Simulation summary

compound; space group; case; method; remark; result; observed
NiAs-type PtBi; P63/mmc; -; PBEsol+SOC; -; "dimensionless electron–phonon coupling (EPC) strength λ 0.52; Σλ_ν/λ for the three lowest phonon branches (ν = 1–3) 46 %; superconducting transition temperature 0.75 K; anisotropic superconducting transition temperature 0.80 K; Tc (McMillan) 0.85 K; superconducting transition temperature from the Allen–Dynes formula 0.86 K"; electron–phonon coupling constant 0.526 (by McMillan's formula from the critical temperature, on a single crystal), superconducting temperature 1.21 K (B8_1)
Bi1 Rh1 Te1; P21/c; -; r²SCAN; -; "color coordinate L* 78; color coordinate a* 0.00; b* value -1; CIE 1976 a,b chroma 1"; -
low albite (NaAlSi3O8); -; -; r²SCAN; -; "electron effective mass at 11° from [01−1] 0.49 m_0; electron effective mass at 13° from [011] 0.50 m_0; electron eff. mass (11° off the (100) normal) 0.51 m_0"; -
In1 Sb1 Te2; R3m; holes; r2SCAN+SOC; The undoped crystal's own electrons and holes change the coefficient by 10 μV/K or more up to 10²⁰ per cm³ at 300 K, up to 10²⁰ at 600 K and up to 10²⁰ at 900 K, and the second set's often at heavier doping and lower temperature too. Those values hang on the overlap, and on giving electrons and holes the same relaxation time. r2SCAN can close a real gap. HSE06 gives these bands no gap; "(S²σ/τ)_max at room temperature 11 ×10¹⁰ W/(m K² s); (S²σ/τ)_max at T = 600 K 33 ×10¹⁰ W/(m K² s); (S²σ/τ)_max at T = 900 K 65 ×10¹⁰ W/(m K² s)"; -
Al3 Co1 Ru2 Ti3; P-62m; -; HSE06; -; heat of formation -0.6 eV atom⁻¹; -
Ni3 Te5 Ti1; P63/mmc; -; r2SCAN+rVV10; -; heat of formation -0.2 eV atom⁻¹; -
Bi4 La5 Sb1; I4/m; -; r2SCAN+rVV10; -; "color coordinate L* 68; color coordinate a* -1; b* value -1; CIE 1976 a,b chroma 1"; -
Ti; Cmcm; -; r²SCAN; -; "modulus of rigidity 48.5 GPa; E 125 GPa; ν 0.29; calculated density 4.61 g cm⁻³; modulus of hydrostatic compression 98.2 GPa; elastic anisotropy index Aᵁ 0.30"; "Ti (P63/mmc): bulk modulus 110 GPa (commercial purity); Ti (hcp, P63/mmc): Poisson's ratio 0.34; Ti (α (hcp), P63/mmc): shear modulus 42 GPa (polycrystal, 298 K), density 4.508 g/cm³ (298 K); Ti (α, P63/mmc): Young's modulus 105 GPa (commercially pure)"
Ga1 O2 Rb1; I-42d; -; r²SCAN; -; harmonic average of the effective mass of holes over crystal directions 3.587 m_0; -
Cl6 Mg1 Sr2; C2/m; -; rev-vdW-DF2; -; "G_VRH 14.67 GPa; E_VRH 37.58 GPa; polycrystalline Poisson's ratio ν (Hill average) 0.281"; -
NbMo3Fe8; P3m1; -; r²SCAN; metallic, and in good metals electrons carry most of the heat; "bulk-to-shear modulus ratio 1.84; speed of sound (longitudinal) 6.30 km/s; transverse acoustic velocity 3.53 km/s; mean sound speed 3.93 km/s; Debye temperature (Θ_D) 495 K; minimum lattice thermal conductivity κ_min 1.3 W/(m K)"; -
Ag1 Se2 Sn1; R-3m; -; r²SCAN; -; "Ag 4d electron count per atom (filled states) 9.8; mean energy of the filled silver 4d states measured from the Fermi level -4.07 eV; Sn 5s electron count per atom (filled states) 1.7; mean energy of the filled tin 5s states measured from the Fermi level -6.57 eV; Sn 5p electron count per atom (filled states) 1.9; Se 4p electron count per atom (filled states) 4.6"; -
C1 Pt3; P6322; -; HSE06; -; calculated bandgap 0.0 eV; -
TiAl3-type TaPd3; -; tin substitutional on tantalum (Sn(Ta)), doped with 11.1% tin; SCAN+rVV10; -; mean density of states in a window of roughly ±0.4 eV centred on E_F 0.362 states/eV per atom; -
As3 Mg2 P1 Si2; C2; holes; HSE06+SOC; -; highest power factor normalised by the relaxation time at room temperature with a Seebeck coefficient of magnitude no less than 100 microvolts per K 11 ×10¹⁰ W/(m K² s); -
Ca2 Ir2 Mn1; C2/c; -; r²SCAN; -; net magnetic moment μ 0.1 μ_B/atom; -
Rh4 Sn3 Sr2 Y1(001) surface; P-4m2; outermost layer Rh, subsurface YSn; r²SCAN; -; WF 3.8 eV; -
Pd1 Pt14 Sn1; Amm2; -; r²SCAN; -; "electric field gradient V_zz at Pd 4.65 ×10²¹ V/m²; asymmetry parameter of the electric field gradient at Pd 0.27; magnitude of the Pd quadrupole coupling constant 74.2 MHz; max. NQR freq. (Pd) 22.0 MHz; electric field gradient V_zz at Sn 0.36 ×10²¹ V/m²"; -
As2 Ba1 Ge1 O8; C2/m; -; r²SCAN; -; "energy above hull (E_hull) 0.0 meV/atom; cohesive energy of the solid 4.76 eV atom⁻¹; calculated density 4.82 g cm⁻³"; -
Ba1 Cu2 N4 Sr4; P4/ncc; -; r²SCAN; -; "mean Bader atomic volume of barium 31.7 Å^3; mean Bader atomic volume of strontium 20.7 Å^3; mean Bader atomic volume of copper 22.9 Å^3; mean Bader atomic volume of nitrogen 20.2 Å^3"; -
Ca3 Cr3 N5; P-1; -; r²SCAN; -; ρ × λ (worst axis) 219 ×10⁻¹⁶ Ω m²; -
Au1 Hf3 Sb2 Zr3(10-10) surface; P-62m; 13.3 Å thick film; r2SCAN+SOC; -; mean density of states in a window of roughly ±0.2 eV centred on E_F 0.948 states/eV per atom; -
Ga1 In3 S4; P3m1; -; HSE06; -; calculated lowest direct bandgap 1.579 eV; -
scheelite-type RbIO4; -; hydrogen interstitial defect (H(i)); r2SCAN with HSE06 band edges; -; spectral width of the emission at room temperature (h⁺ capture, initial q = 0) 0.74 eV; -